{"formula": "rhombohedral ordered Sc0.5Ga0.5N", "sg": "R-3m", "case": "+1% biaxial strain in the (0001) plane", "xc": "GGA-PBE", "energy relative to the unstrained cell [meV/atom]": 2.981, "mean in-plane stress, positive in tension [GPa]": 4.605}
{"formula": "hexagonal Ti9S10", "sg": "P-6m2", "xc": "GGA-PBE", "density [g/cm³]": 4.13, "energy above competing phases [meV/atom]": 57, "cohesive energy [eV/atom]": 5.55, "states at Fermi level [per eV per atom]": 0.58}
{"formula": "trigonal BaPdBr6", "sg": "P312", "xc": "rev-vdW-DF2", "magnetic moment [μB/atom]": 0.0}
{"formula": "orthorhombic ordered Sn0.5Ge0.5S", "sg": "Pmc21", "case": "nanosheet, 2 layers", "xc": "rev-vdW-DF2", "cleavage energy [J/m2]": 0.6}
{"formula": "tetragonal ordered Cd0.5Zn0.5Se", "sg": "P-4m2", "xc": "PET-OMAD-S (machine-learned potential)", "volume [Å³/atom]": 25}
{"formula": "orthorhombic CrGe2O6", "sg": "Amm2", "xc": "r2SCAN+U", "density [g/cm³]": 5.76, "energy above competing phases [meV/atom]": 20, "states at Fermi level [per eV per atom]": 0.11}
{"formula": "orthorhombic NaBeN", "sg": "Cmce", "xc": "r²SCAN", "volume [Å³/atom]": 11}
{"formula": "monoclinic MoOCl2", "sg": "C2/m", "xc": "r2SCAN+rVV10", "remark": "the magnetic order is undecided", "magnetic moment [μB/atom]": 0.0}
{"formula": "CdCl2-type CoCl2", "sg": "R-3m", "case": "nanosheet, 3 layers", "xc": "r2SCAN+rVV10", "magnetic moment [μB/atom]": 1.0}
{"formula": "SnTa2O6", "sg": "C2/c", "xc": "r²SCAN", "computed band gap [eV]": 2.4}
{"formula": "orthorhombic RbCN", "sg": "Imm2", "case": "compare: mixture", "xc": "RPBE", "volume in RPBE [Å³ per atom]": 30.15, "formation energy in RPBE [eV per atom]": -0.283, "measured": "RbCN (Fm-3m): formation enthalpy = -117 kJ/mol, or -0.404 eV/atom (298.15 K)"}
{"formula": "orthorhombic TiGeTe3", "sg": "Pnma", "xc": "r2SCAN+D4", "density [g/cm³]": 5.66, "energy above competing phases [meV/atom]": 29, "states at Fermi level [per eV per atom]": 0.08}
{"formula": "monoclinic Ru2Ni2Cu (0 0 1)", "sg": "C2/m", "case": "10.8 Å film", "xc": "GGA-PBE", "remark": "doubtful: it includes the strain energy of another functional's geometry", "surface energy [J/m2]": 3.1}
{"formula": "rhombohedral ZrC", "sg": "R-3m", "xc": "SCAN", "computed band gap [eV]": 0.0}
{"formula": "CoNi3Ge3Sb", "sg": "Pm", "xc": "r²SCAN", "density [g/cm³]": 8.35, "energy above competing phases [meV/atom]": 51, "cohesive energy [eV/atom]": 4.28, "states at Fermi level [per eV per atom]": 0.37}
{"formula": "trigonal TlGaSSe", "sg": "P3m1", "case": "nanosheet, 4 layers", "xc": "LDA", "cleavage energy [J/m2]": 0.2}
{"formula": "hexagonal WC", "sg": "P-6m2", "case": "at 5 GPa", "xc": "GGA-PBEsol", "lowest optical phonon at the zone centre (negative if imaginary) [cm⁻¹]": 607.2, "resistivity from phonons at 300 K (in the basal plane) [μΩ cm]": 10.41, "resistivity from phonons at 300 K (along c) [μΩ cm]": 10.57, "electron-phonon coupling constant λ": 0.153, "electrons' mean free path at 300 K [nm]": 26.20, "measured": "WC (P-6m2) at ambient pressure: resistivity = 19.2 μΩ cm (printed as conductivity); WC (δ-WC, hexagonal, P-6m2) at ambient pressure: resistivity = 20 μΩ cm"}
{"formula": "tetragonal perovskite KCdF3", "xc": "r²SCAN", "remark": "without LO-TO splitting", "highest zone-center phonon [cm-1]": 461}
{"formula": "cubic Cu3OI", "sg": "Pm-3m", "xc": "GGA-PBEsol", "lowest optical phonon at the zone centre (negative if imaginary) [cm⁻¹]": -109.4}
{"formula": "tetragonal B2NP", "sg": "P-4m2", "case": "-0.5% uniaxial strain along [001]", "xc": "GGA-PBEsol", "volume [Å³/atom]": 9}
{"formula": "Tl2PbHfS4", "sg": "C2/c", "xc": "r2SCAN+rVV10", "volume [Å³/atom]": 25, "measured": "volume = 25.19 Å³/atom (296 K, diffraction)"}
{"formula": "hexagonal close-packed Os", "xc": "GGA-PBEsol", "resistivity at 300 K [μΩ cm]": 7, "measured": "resistivity = 9.5 μΩ cm (hexagonal close packed, 293 K)"}
{"formula": "rhombohedral Dy2O3", "sg": "R-3c", "xc": "HSE06", "remark": "4f levels left out", "computed least direct gap [eV]": 6.13, "measured": "Dy2O3 (Ia-3): band gap = 4.9 eV (optical edge)"}
{"formula": "rhombohedral LuInIr2S6", "sg": "R3", "xc": "r²SCAN", "density [g/cm³]": 7.32, "energy above competing phases [meV/atom]": 111, "cohesive energy [eV/atom]": 4.78}